DFT results

formula & space group & system & experiment & method & net magnetization [Bohr magnetons per atom] \\
\hline
Ag$_2$BaS$_4$V & I222 & - & - & r²SCAN & 0.1 \\
NiS$_8$V$_5$ & F$\bar{4}$3m & - & - & r²SCAN & 0.6 \\
Cl$_4$O$_2$PuRb$_2$ & C2/m & +1.6% (001) biaxial strain & - & GGA-PBEsol & 0.2 \\
C$_6$H$_{18}$Mn$_2$O$_{16}$ & P$\bar{1}$ & - & - & r²SCAN+U+rVV10 & 0.1 \\
β-Fe2O(PO4) & I41/amd & - & - & HSE06 & 0.0 \\
Fe$_3$Ni$_3$Pt & I4mm & (100) surface plane, slab thickness = 6.4 Å & - & r²SCAN & 1.7 \\
Cr$_3$Ir$_5$ & Amm2 & - & - & r²SCAN & 0.1 \\
HfTi2Cr2N5 & R3m & +2.4% biaxial strain in the (0001) plane & - & r²SCAN+rVV10 & 0.5 \\
LaO$_9$Ru$_3$Sr$_2$ & P$\bar{3}$m1 & - & - & LDA+U & 0.2 \\
indium diiodide & Pnna & - & - & r²SCANh & 0.0 \\
C$_2$LuRe & P6$_3$/mmc & - & - & r²SCAN & 0.0 \\
Heusler Co$_2$GaV & - & - & saturation moment per atom = 0.48 μB & optB86b-vdW & 0.5 \\
NdGa2Sb & P4/mmm & - & - & GGA-PBEsol & 0.8 \\
CuAlSiO4 & R-3 & - & - & r²SCAN+U & 0.0 \\
Cd$_7$Te$_{10}$Tl$_2$ & C2 & - & - & r²SCAN+rVV10 & 0.0 \\
NpRb$_3$Se$_6$U$_2$ & C2/m & - & - & r²SCAN+rVV10 & 0.0 \\
MnSiO4 & I41md & - & - & r²SCAN & 0.0 \\
V2NiH6 & C2/m & - & - & r²SCAN & 0.0 \\
Ce$_2$P$_4$Rh$_3$Ru & P$\bar{4}$m2 & - & - & r²SCAN & 0.0 \\
F$_6$HfV & Fm$\bar{3}$m & - & - & WC & 0.4 \\
YAsTe & Pnma & - & - & r²SCAN & 0.0 \\
AsBa$_3$Pd & P2$_1$/c & - & - & r²SCAN+rVV10 & 0.1 \\
CdBeSe2 & I-42d & - & - & r²SCAN+rVV10 & 0.0 \\
Ag$_2$Ir$_2$O$_7$ & Fd$\bar{3}$m & - & - & r²SCAN & 0.1 \\